Simulation summary

CoRh$_2$In in #225 by HSE06 → calculated band gap 0.00 eV
Zn$_4$S$_2$SeTe in #156, +2% strain along [0001], no Poisson relaxation by HSE06@PBE → calculated band gap 0.95 eV
Bi$_2$GeO$_5$ in #36 by HSE06 → calculated band gap 3.76 eV [experiment: Bi2GeO5 (orthorhombic, Cmc21): optical gap = 3.35 eV (powder, nanostructure, from absorption edge near 370 nm, nanosheet microflowers, UV-vis diffuse reflectance)]
Li3B5O8(OH)2 in P41212 by HSE06 → calculated band gap 7.88 eV
SrGeWO6 in P312 by HSE06 → calculated band gap 4.05 eV
C$_{20}$H$_{12}$N$_2$O$_4$Pb in #2 by HSE06 → calculated band gap 3.41 eV
CsInI3 in R-3 by TASK → calculated band gap 0.00 eV
chalcopyrite cadmium germanium phosphide in #122, spin-restricted by r²SCANh → calculated band gap 1.79 eV [experiment: CdGeP2 (I-42d): band gap = 1.8 eV]
Co$_3$(PO$_4$)$_4$ in #14 by r²SCAN+U → calculated band gap 0.21 eV
Fr2RbTlCl6 in Fm-3m by HSE06 → calculated band gap 3.81 eV
BeNbOsGa in #216 by HSE06 → calculated band gap 0.76 eV
La$_4$CuNiO$_8$ in #12 by HSE06 → calculated band gap 2.74 eV